Calculated properties

AlGa₃Sb₄ (space group P4̄3m)
functional: DFT-PBEsol
longitudinal acoustic velocity (polycrystalline average): 4.235 km s⁻¹
transverse elastic wave velocity in the polycrystal: 2.420 km s⁻¹
Debye temperature Θ_D from the average sound velocity: 261.4 K

zinc(II) selenide (ZnSe)
functional: DFT-PBEsol
longitudinal acoustic velocity (polycrystalline average): 4.416 km s⁻¹
transverse elastic wave velocity in the polycrystal: 2.332 km s⁻¹
Debye temperature Θ_D from the average sound velocity: 275.4 K
observed: longitudinal speed of sound 4.58 km/s, transverse speed of sound 2.46 km/s, Debye temperature 273 K

ScAlN₂ (space group R3m), under uniaxial strain of -0.5% in the [11̄00] direction
functional: DFT-PBEsol
longitudinal acoustic velocity (polycrystalline average): 8.471 km s⁻¹
transverse elastic wave velocity in the polycrystal: 4.068 km s⁻¹
Debye temperature Θ_D from the average sound velocity: 589.9 K

quicklime (CaO), under 12 GPa pressure
functional: PET-OMAD-S (machine-learned potential)
longitudinal acoustic velocity (polycrystalline average): 8.565 km s⁻¹
transverse elastic wave velocity in the polycrystal: 4.841 km s⁻¹
Debye temperature Θ_D from the average sound velocity: 693.0 K
observed: CaO (Fm-3m) at ambient pressure: longitudinal speed of sound 8.094 km/s (300 K, isotropic average from elastic moduli), transverse speed of sound 4.92 km/s (298 K); CaO (lime, Fm-3m) at ambient pressure: Debye temperature 654 K (polycrystal, 298 K, from elastic constants, 98% dense)

B1 rubidium fluoride
functional: PET-OMAD-S (machine-learned potential)
longitudinal acoustic velocity (polycrystalline average): 3.513 km s⁻¹
transverse elastic wave velocity in the polycrystal: 1.949 km s⁻¹
Debye temperature Θ_D from the average sound velocity: 230.3 K
observed: longitudinal speed of sound 3.416 km/s (rock salt, 295 K, Hill average of single-crystal constants, ultrasonic pulse), transverse speed of sound 1.82 km/s (rock salt, polycrystal), Debye temperature 222 K (rocksalt, from elastic constants, zero-temperature value from experimental elastic constants)

GaBNP (space group P3m1), biaxially strained by -3% in the (0001) plane
functional: DFT-PBEsol
longitudinal acoustic velocity (polycrystalline average): 8.911 km s⁻¹
transverse elastic wave velocity in the polycrystal: 5.196 km s⁻¹
Debye temperature Θ_D from the average sound velocity: 769.2 K

In₂Ga₄P₃As₃ (space group Cm)
functional: GFN1-xTB (tight binding)
longitudinal acoustic velocity (polycrystalline average): 4.739 km s⁻¹
transverse elastic wave velocity in the polycrystal: 2.539 km s⁻¹
Debye temperature Θ_D from the average sound velocity: 293.6 K

rocksalt rubidium chloride
functional: DFT-PBE
longitudinal acoustic velocity (polycrystalline average): 3.024 km s⁻¹
transverse elastic wave velocity in the polycrystal: 1.694 km s⁻¹
Debye temperature Θ_D from the average sound velocity: 167.6 K
observed: longitudinal speed of sound 3.09 km/s (B1, polycrystal), transverse speed of sound 1.658 km/s (rock salt, 298 K, Hill average of single-crystal elastic constants, ultrasonic pulse), Debye temperature 161 K (NaCl structure, 298 K, from Debye-Waller factors, X-ray/neutron diffraction or Mossbauer)

aluminum arsenide (AlAs)
functional: DFT-PBEsol
longitudinal acoustic velocity (polycrystalline average): 5.815 km s⁻¹
transverse elastic wave velocity in the polycrystal: 3.267 km s⁻¹
Debye temperature Θ_D from the average sound velocity: 381.0 K
observed: longitudinal speed of sound 5.7 km/s (approximate, derived from GaAs/AlAs superlattice line frequencies with elastic model, along growth axis, Raman folded acoustic phonons), Debye temperature 417 K (sphalerite)

Zr₂ScB₆ (space group R3̄m)
functional: DFT (LDA)
longitudinal acoustic velocity (polycrystalline average): 10.15 km s⁻¹
transverse elastic wave velocity in the polycrystal: 6.622 km s⁻¹
Debye temperature Θ_D from the average sound velocity: 1010 K

Ga4SbP3 (space group P-43m)
functional: DFT-PBEsol
longitudinal acoustic velocity (polycrystalline average): 5.362 km s⁻¹
transverse elastic wave velocity in the polycrystal: 3.117 km s⁻¹
Debye temperature Θ_D from the average sound velocity: 367.3 K

potassium fluoride (KF) (space group Fm3̄m), under 5 GPa pressure
functional: PET-OMAD-S (machine-learned potential)
longitudinal acoustic velocity (polycrystalline average): 5.458 km s⁻¹
transverse elastic wave velocity in the polycrystal: 2.765 km s⁻¹
Debye temperature Θ_D from the average sound velocity: 361.5 K
observed: KF (NaCl structure, Fm-3m) at ambient pressure: transverse speed of sound 2.548 km/s (polycrystal, derived from elastic constants and density, VRH average); KF (cubic, Fm-3m) at ambient pressure: Debye temperature 336 K; KF (rock salt, Fm-3m) at ambient pressure: longitudinal speed of sound 4.63 km/s (polycrystal)

Ru₃Mo (space group Pm3̄m)
functional: DFT-PBEsol
longitudinal acoustic velocity (polycrystalline average): 6.859 km s⁻¹
transverse elastic wave velocity in the polycrystal: 3.854 km s⁻¹
Debye temperature Θ_D from the average sound velocity: 532.1 K

WRuSi (space group F4̄3m)
functional: PET-OMat-S (machine-learned potential)
longitudinal acoustic velocity (polycrystalline average): 5.622 km s⁻¹
transverse elastic wave velocity in the polycrystal: 2.606 km s⁻¹
Debye temperature Θ_D from the average sound velocity: 343.3 K

ScCu (space group Pm3̄m), at the lattice parameters of ScAu
functional: PET-OMAD-S (machine-learned potential)
longitudinal acoustic velocity (polycrystalline average): 4.503 km s⁻¹
transverse elastic wave velocity in the polycrystal: 2.540 km s⁻¹
Debye temperature Θ_D from the average sound velocity: 316.1 K

B20 iron monosilicide
functional: DFT-PBEsol
longitudinal acoustic velocity (polycrystalline average): 8.253 km s⁻¹
transverse elastic wave velocity in the polycrystal: 4.840 km s⁻¹
Debye temperature Θ_D from the average sound velocity: 725.1 K
observed: Debye temperature 680 K (single crystal, from elastic constants, from measured low-temperature elastic constants)

CuAgAl₂S₄ (space group I4̄)
functional: DFT-PBEsol
longitudinal acoustic velocity (polycrystalline average): 5.611 km s⁻¹
transverse elastic wave velocity in the polycrystal: 2.701 km s⁻¹
Debye temperature Θ_D from the average sound velocity: 336.9 K

AuCu3-type YSn₃
functional: PET-MAD-S 1.6 (machine-learned potential)
longitudinal acoustic velocity (polycrystalline average): 3.112 km s⁻¹
transverse elastic wave velocity in the polycrystal: 1.177 km s⁻¹
Debye temperature Θ_D from the average sound velocity: 134.3 K
observed: Debye temperature 210 K (calorimetric)

Be5Pd (space group F-43m)
functional: PET-OMAD-S (machine-learned potential)
longitudinal acoustic velocity (polycrystalline average): 8.014 km s⁻¹
transverse elastic wave velocity in the polycrystal: 5.024 km s⁻¹
Debye temperature Θ_D from the average sound velocity: 798.1 K

Cd₄TeS₃ (space group Cm)
functional: DFT-PBEsol
longitudinal acoustic velocity (polycrystalline average): 3.797 km s⁻¹
transverse elastic wave velocity in the polycrystal: 1.738 km s⁻¹
Debye temperature Θ_D from the average sound velocity: 194.5 K

rock-salt KCl (space group Fm-3m)
functional: DFT-PBE
longitudinal acoustic velocity (polycrystalline average): 3.877 km s⁻¹
transverse elastic wave velocity in the polycrystal: 2.200 km s⁻¹
Debye temperature Θ_D from the average sound velocity: 228.1 K
observed: longitudinal speed of sound 4.09 km/s, transverse speed of sound 2.19 km/s (isotropic average), Debye temperature 230 K (sylvite)

palladium (Pd), under 2 GPa pressure
functional: PET-OMAD-S (machine-learned potential)
longitudinal acoustic velocity (polycrystalline average): 4.619 km s⁻¹
transverse elastic wave velocity in the polycrystal: 1.697 km s⁻¹
Debye temperature Θ_D from the average sound velocity: 235.7 K
observed: Pd (Fm-3m) at ambient pressure: longitudinal speed of sound 4.68 km/s; Pd (fcc, Fm-3m) at ambient pressure: transverse speed of sound 1.9 km/s, Debye temperature 274 K

CrW₃ (space group Fm3̄m)
functional: DFT-PBEsol
longitudinal acoustic velocity (polycrystalline average): 5.412 km s⁻¹
transverse elastic wave velocity in the polycrystal: 2.897 km s⁻¹
Debye temperature Θ_D from the average sound velocity: 393.4 K

Pb (space group Fm-3m)
functional: PET-OMAD-S (machine-learned potential)
longitudinal acoustic velocity (polycrystalline average): 2.083 km s⁻¹
transverse elastic wave velocity in the polycrystal: 0.840 km s⁻¹
Debye temperature Θ_D from the average sound velocity: 91.10 K
observed: longitudinal speed of sound 2160 m/s (rolled), transverse speed of sound 700 m/s (rolled), Debye temperature 105 K (fcc)

antifluorite Rb2Se (space group Fm-3m)
functional: DFT-PBEsol
longitudinal acoustic velocity (polycrystalline average): 2.744 km s⁻¹
transverse elastic wave velocity in the polycrystal: 1.460 km s⁻¹
Debye temperature Θ_D from the average sound velocity: 139.7 K

rocksalt lead(II) telluride
functional: DFT (LDA)
longitudinal acoustic velocity (polycrystalline average): 3.209 km s⁻¹
transverse elastic wave velocity in the polycrystal: 1.849 km s⁻¹
Debye temperature Θ_D from the average sound velocity: 191.5 K
observed: longitudinal speed of sound 2910 m/s (rock-salt, ultrasonic), transverse speed of sound 1559 m/s, or 1.559 km/s, Debye temperature 125 K (cubic, single crystal)

CsK₃I₄ (space group Pm3̄m)
functional: DFT-PBE
longitudinal acoustic velocity (polycrystalline average): 2.308 km s⁻¹
transverse elastic wave velocity in the polycrystal: 1.272 km s⁻¹
Debye temperature Θ_D from the average sound velocity: 114.1 K

cubic lithium sulphide, biaxially strained by +1.5% in the (110) plane
functional: DFT-PBEsol
longitudinal acoustic velocity (polycrystalline average): 7.042 km s⁻¹
transverse elastic wave velocity in the polycrystal: 4.432 km s⁻¹
Debye temperature Θ_D from the average sound velocity: 584.0 K

NaLi₂Y₃S₆ (space group C2/m)
functional: DFT-PBEsol
longitudinal acoustic velocity (polycrystalline average): 5.276 km s⁻¹
transverse elastic wave velocity in the polycrystal: 3.095 km s⁻¹
Debye temperature Θ_D from the average sound velocity: 373.3 K

gallium(III) arsenide (GaAs)
functional: DFT-PBEsol
longitudinal acoustic velocity (polycrystalline average): 4.889 km s⁻¹
transverse elastic wave velocity in the polycrystal: 2.853 km s⁻¹
Debye temperature Θ_D from the average sound velocity: 332.6 K
observed: longitudinal speed of sound 5.2 km/s (cubic), transverse speed of sound 3.35 km/s (300 K), Debye temperature 360 K (300 K)

SrTl (space group Pm-3m)
functional: PET-OMAD-S (machine-learned potential)
longitudinal acoustic velocity (polycrystalline average): 2.367 km s⁻¹
transverse elastic wave velocity in the polycrystal: 1.215 km s⁻¹
Debye temperature Θ_D from the average sound velocity: 126.8 K

villiaumite (sodium fluoride)
functional: DFT-PBE
longitudinal acoustic velocity (polycrystalline average): 5.623 km s⁻¹
transverse elastic wave velocity in the polycrystal: 3.323 km s⁻¹
Debye temperature Θ_D from the average sound velocity: 464.8 K
observed: longitudinal speed of sound 5.666 km/s (isotropic speed), transverse speed of sound 3.33 km/s (isotropic speed), Debye temperature 492 K (from elastic constants at 4.2 K)